Calculated properties

When AgO4Te in P2_1/c, no. 14 is calculated with r²SCAN, the net magnetic moment μ is 0.00 μB per atom.
We ran PBEsol on Ti4Ir2Co4NiPtAl4 in I-42m (-2% uniaxial strain along [001]) and found that its net magnetic moment μ is 0.13 μB per atom.
When Ag3F6K in Cmmm, no. 65 is calculated with r²SCAN, the net magnetic moment μ is 0.00 μB per atom.
When C10H14Cd2Cl4CuN4O8 in P-1, no. 2 is calculated with r2SCAN+rVV10, the net magnetic moment μ is 0.02 μB per atom.
We ran r²SCAN on CsIn5(TeO3)4I4Br4 in P1 and found that its net magnetic moment μ is 0.00 μB per atom.
We ran r2SCAN+rVV10 on Cr2Li3PaTe6 in C2/m, no. 12 and found that its net magnetic moment μ is 0.67 μB per atom.
When cubic perovskite strontium ferrate(IV) in Pm-3m, no. 221 (-1.5% biaxial strain in the (110) plane) is calculated with r2SCAN+rVV10, the net magnetic moment μ is 0.76 μB per atom. In experiments on unstrained SrFeO3 (Pm-3m), the saturation moment per atom is 0.7 μB (in a saturating field, 4 K, pulsed-field magnetization along [111]).
We ran r2SCAN+D4 on CoTe2 in P-3m1 and found that its net magnetic moment μ is 0.00 μB per atom.
We ran PBEsol on FeNiPt2 in P4/mmm, no. 123 (+1% biaxial strain in the (001) plane) and found that its net magnetic moment μ is 1.18 μB per atom.
When La2O10RbTaTi2 in P2_1/c, no. 14 is calculated with r²SCAN, the net magnetic moment μ is 0.00 μB per atom.
We ran r2SCAN+U+rVV10 on Br4KV in P-1, no. 2 and found that its net magnetic moment μ is 0.33 μB per atom.
When C36 ZrFe2 in P63/mmc is calculated with r²SCAN, the net magnetic moment μ is 1.21 μB per atom. Experiment gives ZrFe2 (MgCu2 type, Fd-3m) a saturation moment per atom of 1.03 μB.
We ran r²SCAN on lanthanum zirconate in C2/m, no. 12 and found that its net magnetic moment μ is 0.00 μB per atom.
We ran HSE06 on Cu2MnS3SeSi in Cm, no. 8 (on the lattice of Cu2CdSiS3Se) and found that its net magnetic moment μ is 0.62 μB per atom.
When Rh2RuSn3U3 in P-6, no. 174 (+1.5% biaxial strain in the (0001) plane) is calculated with PBEsol, the net magnetic moment μ is 0.61 μB per atom.
We ran PBEsol on CrS3Th in Pnma, no. 62 (remark: not the ground state) and found that its net magnetic moment μ is 0.47 μB per atom.